Calculated properties

In5 Ir1 Mg1 (No. 123), (101) face by r2SCAN meta-GGA => surface energy per unit area 0.5 J/m2
BaHgSn (P63/mmc), holes by r2SCAN+SOC (remark: The undoped crystal's own electrons and holes change the coefficient by 10 μV/K or more up to 10²⁰ per cm³ at 300 K, up to 10²⁰ at 600 K and up to 10²⁰ at 900 K, and the second set's often at heavier doping and lower temperature too. Those values, of which some even have their sign reversed, hang on the overlap, and on giving electrons and holes the same relaxation time. r2SCAN can close a real gap) => thermoelectric power at 300 K and a carrier density of 1e+19 cm⁻³ 2 μV/K, thermoelectric power at 300 K and a carrier density of 1e+20 cm⁻³ 11 μV/K, thermoelectric power at 300 K and a carrier density of 1e+21 cm⁻³ 21 μV/K
LiBeP (P4/nmm), electrons by HSE06+SOC => thermoelectric power at 900 K and a carrier density of 1e+18 cm⁻³ -548 μV/K, thermoelectric power at 900 K and a carrier density of 1e+19 cm⁻³ -353 μV/K, thermoelectric power at 900 K and a carrier density of 1e+20 cm⁻³ -187 μV/K, thermoelectric power at 900 K and a carrier density of 1e+21 cm⁻³ -135 μV/K
Mn1 Na2 Ni2 O6 (No. 12) by r2SCAN+U shifted to the HSE06 gap => static refractive index n(0) 2.21, electronic dielectric constant 4.89, n(589 nm) 2.36, Δn(λ → ∞) 0.480, Δn(589 nm) 0.604, photon energy at which the direct absorption coefficient reaches 1 μm⁻¹ 2.53 eV
P-6m2 ZrTe(10-10) on Cmcm Sr2Ta2O7(010) by r2SCAN+rVV10 with HSE06 band edges (remark: this method failed a lab check: a barrier's change between two metals on one substrate) => Schottky barrier to the conduction band 1.43 eV, Schottky barrier to the valence band 2.93 eV
HgMnF2 (R-3m) by r2SCAN+U+rVV10 => volume-normalised absorption cross-section of a small spherical particle in water over 400–700 nm 17 μm²/μm³, volume-normalised absorption cross-section of a small spherical particle in water over 700–1350 nm 1.4 μm²/μm³
Al2 Au2 Ca1 Mg1 (No. 164) by r2SCAN meta-GGA => electric field gradient Vzz at Ca -1.17 ×10²¹ V/m², asymmetry parameter η of the Ca EFG tensor 0.00, magnitude of e²qQ/h at the Ca site 1.15 MHz, maximum calcium nuclear quadrupole resonance (NQR) frequency 0.247 MHz, electric field gradient Vzz at Mg 0.54 ×10²¹ V/m², asymmetry parameter η of the Mg EFG tensor 0.00
CuMnO2 (C2/m), on the r2SCAN+U structure by PBEsol with its own U and V => calculated energy band gap 0.8 eV
Ag1 Au1 K2 O4 (No. 6), Hg incorporated on the Ag sublattice, 1 of 4 replaced by BLYP+D3(BJ) (remark: doubtful: a missing or small moment may come from starting with too little spin, or none) => total spin magnetic moment of the cell 0.000 μB, max. atomic spin moment ms 0.000 μB
double perovskite Sr2YIrO6 (No. 14) by r2SCAN meta-GGA => mass per unit volume 6.68 g/cm3
Mo1 N1 Ta1 (No. 129), external pressure of 1.5 GPa by SCAN => average DOS within approximately ±0.2 eV of the Fermi level 0.259 states/eV per atom
Au1 F6 Ir1 (No. 2) by r2SCAN+rVV10 => mean on-site interatomic force constant (IFC) for Au 179 N/m, mean on-site interatomic force constant (IFC) for Ir 809 N/m, mean on-site interatomic force constant (IFC) for F 152 N/m
KLaTe2 (R-3m) by PET-MAD-S 1.6 (machine-learned potential) => C44 17.21 GPa, Poisson's ratio (Voigt–Reuss–Hill average) 0.237, longitudinal sound velocity vl (polycrystalline) 3.151 km/s, vt (polycrystal) 1.850 km/s, elastic-constant Debye temperature TD 180.0 K
ZrCuSiP (P4/nmm) by r2SCAN meta-GGA => number of electrons in occupied 3p states per P atom 4.0, centroid of the occupied P 3p PDOS (EF = 0) -4.49 eV
Al1 B2 Fe2 (No. 127) by r2SCAN meta-GGA => magnetization M 0.6 μB per atom; vs measured: FeAl0.5B (alloy, Cmmm): saturation moment per atom 0.488 μB (5 K, SQUID saturation magnetization)
La6Sn3O2 (I4/mmm) by PBEsol+SOC => energy below which phonons contribute half of the electrical resistivity at 77 K 11 meV
As1 Fe2 La1 N1 (No. 63), (001) face, Fe-terminated, with N beneath and, on the other side, LaAs-terminated, with Fe beneath by r2SCAN meta-GGA => average surface energy 1.47 J/m2, mean tensile surface stress averaged over in-plane directions 1.2 N/m
Al2 Ca2 Hf2 O9 (No. 60), Li incorporated on the Ca sublattice by HSE06 hybrid DFT (remark: further charges may be stable) => (0/-) defect level above the top of the valence band 0.93 eV, (0/-) defect level below the bottom of the conduction band 5.91 eV
F-43m AlSb(110) on F-43m TaRuSb(110) by r2SCAN+rVV10 with HSE06 band edges => valence band offset of AlSb with respect to TaRuSb -0.500 eV, conduction band offset of AlSb with respect to TaRuSb -0.193 eV
K2SnCl4·H2O (No. 62) by r2SCAN meta-GGA => Pugh ratio (K/G) 1.72, longitudinal sound velocity 3.05 km/s, transverse wave speed cT 1.74 km/s, vm 1.94 km/s, ΘD 203 K, κ_min 0.45 W m-1 K-1
cadmium selenide (CdSe) (No. 186), Ni incorporated on the Cd sublattice, 2a site (0, 0, 0), most favorable growth conditions for the defect by r2SCAN+rVV10 with HSE06 band edges => energy of defect formation with the Fermi level at the gap centre 0.63 eV
Ca1 S3 Sb1 (No. 62) by r2SCAN meta-GGA => number of electrons in occupied 5s states per Sb atom 1.7, centroid of the occupied Sb 5s PDOS (EF = 0) -9.40 eV, number of electrons in occupied 5p states per Sb atom 2.4, number of electrons in occupied 3p states per S atom 4.8, centroid of the occupied S 3p PDOS (EF = 0) -3.26 eV
Ge1 Si1 Te2 Zr2 (No. 115) by r2SCAN+rVV10 => ρλ product along the least favorable axis 139 ×10⁻¹⁶ Ω m²
Fe9 Ta1 W2 (No. 166) by r2SCAN meta-GGA => atomic volume 13 Å^3/atom
amorphous B–H (59 at.% B and 41 at.% H, density 1.820 g/cm³) by r2SCAN+rVV10 (remark: a learned potential made the glass; the glass is under strong stress) => harmonic cV at 100 K 0.194 J/(g K), harmonic cV at 150 K 0.410 J/(g K), harmonic cV at 200 K 0.695 J/(g K), harmonic cV at 250 K 1.01 J/(g K), harmonic cV at 300 K 1.31 J/(g K), harmonic cV at 400 K 1.81 J/(g K)
R-3m PtCoO2(0001) on Cmcm NaAlF4(010) by r2SCAN+rVV10 => shortest interatomic distance across the interface 2.38 Å, interface dipole (ID) 2.43 eV
cubic indium oxide, Cd incorporated on the In sublattice, 24d (0.28, 0, 0.25), at the defect's most favourable chemical potentials by r2SCAN with HSE06 band edges => ΔEf(q = -1) with the Fermi energy at the VBM 3.03 eV
platinum disulfide (PtS2) (No. 61) by r2SCAN+rVV10 shifted to the HSE06 gap => index of refraction along a at a wavelength of 589 nm 3.56, nb(589 nm) 3.49, real part of the refractive index for E ∥ c at 589 nm 2.55
In2 Pt3 Sb1 (No. 63) by r2SCAN meta-GGA => volume-normalised absorption cross-section of a small spherical particle in water over 400–700 nm 19 μm²/μm³, volume-normalised absorption cross-section of a small spherical particle in water over 700–1350 nm 5.9 μm²/μm³
Ag2 Br6 Cs1 In1 (No. 146) by r2SCAN+rVV10 => atomic volume 31 Å^3/atom
Al1 Au1 Mg2 Te4 (No. 121) by DFT-LDA (remark: doubtful: it includes the strain energy of another functional's geometry) => ΔEf -0.5 eV per atom
C12H6O4S4 (P21/c) by r2SCAN+rVV10 => density-of-states mass of conduction electrons 4.3 mₑ, effective density of states in the conduction band at 300 K 2.2e+20 cm^-3, spacing of the two lowest CBs 0.00 eV, mh* 1.3 mₑ, valence-band density-of-states effective mass 1.8 mₑ, VB effective density of states at 300 K 6.2e+19 cm^-3